{"compound": "Bi(SO3)F", "space_group": "P21/m", "method": "hybrid DFT (HSE06)", "optical permittivity ε_opt": 3.17, "RI": 1.78, "birefringence magnitude": 0.208, "reflectance in the transparent region below the gap": 0.079, "αel [Å³ per formula unit]": 10.4}
{"compound": "AgNiF3", "space_group": "Cmcm", "method": "hybrid DFT (HSE06)", "optical permittivity ε_opt": 2.82, "RI": 1.68, "birefringence magnitude": 0.040, "reflectance in the transparent region below the gap": 0.064, "αel [Å³ per formula unit]": 5.43}
{"compound": "LaAg2BiO2Se2", "space_group": "P4mm", "method": "hybrid DFT (HSE06)", "optical permittivity ε_opt": 8.25, "RI": 2.87, "birefringence magnitude": 0.157, "reflectance in the transparent region below the gap": 0.234, "αel [Å³ per formula unit]": 26.5}
{"compound": "Sr2Co3O8", "space_group": "P-1", "method": "r2SCAN+U and HSE06", "optical permittivity ε_opt": 5.83, "ionic dielectric constant ε_ion": 6.10, "RI": 2.41, "birefringence magnitude": 0.656, "reflectance in the transparent region below the gap": 0.172, "αel [Å³ per formula unit]": 23.0}
{"compound": "Fr2PdBr5", "space_group": "P4/mmm", "method": "r2SCAN+rVV10 shifted to the HSE06 gap", "optical permittivity ε_opt": 12.9, "Δn (long-wavelength limit)": 3.491, "birefringence (λ = 589 nm)": 2.127, "photon energy at which the direct absorption coefficient reaches 1 μm⁻¹ [eV]": 1.20, "theoretical absorption onset relative to the band gap [eV]": 0.13}
{"compound": "lutetium metaphosphate (LuP3O9)", "space_group": "Cc", "method": "DFT (r2SCAN)", "optical permittivity ε_opt": 2.47, "ionic dielectric constant ε_ion": 3.15, "RI": 1.57, "birefringence magnitude": 0.022, "reflectance in the transparent region below the gap": 0.050, "αel [Å³ per formula unit]": 14.6}
{"compound": "Ge2WF8", "space_group": "P-1", "method": "hybrid DFT (HSE06)", "optical permittivity ε_opt": 2.69, "RI": 1.64, "birefringence magnitude": 0.116, "reflectance in the transparent region below the gap": 0.059, "αel [Å³ per formula unit]": 14.0}
{"compound": "tellurite (tellurium(IV) oxide)", "measured": "refractive index = 2.18 (tellurite, orthorhombic, at 671 nm), size of the birefringence = 0.35 (tellurite, single crystal, at 671 nm); TeO2 (alpha, tetragonal paratellurite, P41212): electronic permittivity = 5.38 (single crystal, along c, 300 K, FT-IR reflectance)", "method": "r2SCAN and r2SCAN+rVV10", "optical permittivity ε_opt": 4.84, "ionic dielectric constant ε_ion": 12.2, "RI": 2.20, "birefringence magnitude": 0.312, "reflectance in the transparent region below the gap": 0.141, "αel [Å³ per formula unit]": 6.12}
{"compound": "La2ZnTiO6", "space_group": "P21/c", "method": "hybrid DFT (HSE06)", "optical permittivity ε_opt": 4.70, "lowest optical phonon frequency at Γ [cm⁻¹]": 85, "highest phonon frequency at Γ with the non-analytical term correction [cm⁻¹]": 712}
{"compound": "InAl2P3", "space_group": "Cc", "method": "hybrid DFT (HSE06)", "optical permittivity ε_opt": 7.81, "RI": 2.79, "birefringence magnitude": 0.020, "reflectance in the transparent region below the gap": 0.224, "αel [Å³ per formula unit]": 22.0}
{"compound": "Na2H2P2O6·6H2O", "space_group": "C2/c", "measured": "Na2H2P2O6(H2O)6 (phase not stated): refractive index = 1.5041 (single crystal, at 589 nm, greatest principal value)", "method": "hybrid DFT (HSE06)", "optical permittivity ε_opt": 2.24, "RI": 1.50, "birefringence magnitude": 0.015, "reflectance in the transparent region below the gap": 0.040, "αel [Å³ per formula unit]": 18.6}
{"compound": "Sr2CaWO6", "space_group": "Pmmn", "method": "r2SCANh", "optical permittivity ε_opt": 3.77, "lowest optical phonon frequency at Γ [cm⁻¹]": -168, "highest phonon frequency at Γ with the non-analytical term correction [cm⁻¹]": 890}
{"compound": "Ba2AgF8", "space_group": "Immm", "method": "r2SCAN and HSE06", "optical permittivity ε_opt": 2.87, "ionic dielectric constant ε_ion": 4.98, "RI": 1.69, "birefringence magnitude": 0.318, "reflectance in the transparent region below the gap": 0.066, "αel [Å³ per formula unit]": 15.5}
{"compound": "Hf2TiSiO8", "space_group": "I-4", "method": "DFT (r2SCAN)", "optical permittivity ε_opt": 4.72, "min. optical phonon freq. [cm⁻¹]": 131, "highest phonon frequency at Γ with the non-analytical term correction [cm⁻¹]": 955, "maximum principal refractive index n_max": 2.21, "largest principal Born effective charge of Hf [e]": 5.91}
{"compound": "Cd5(BO3)3Cl", "space_group": "Cm", "method": "hybrid DFT (HSE06)", "optical permittivity ε_opt": 3.40, "RI": 1.84, "birefringence magnitude": 0.079, "reflectance in the transparent region below the gap": 0.088, "αel [Å³ per formula unit]": 24.1}
{"compound": "lead zirconium oxide (PbZrO3)", "space_group": "Cm", "measured": "PbZrO3 (Pbam): electronic permittivity = 4.8, refractive index = 2.18 (at 589 nm, middle principal value)", "method": "hybrid DFT (HSE06)", "optical permittivity ε_opt": 5.17, "RI": 2.27, "birefringence magnitude": 0.053, "reflectance in the transparent region below the gap": 0.151, "αel [Å³ per formula unit]": 10.1}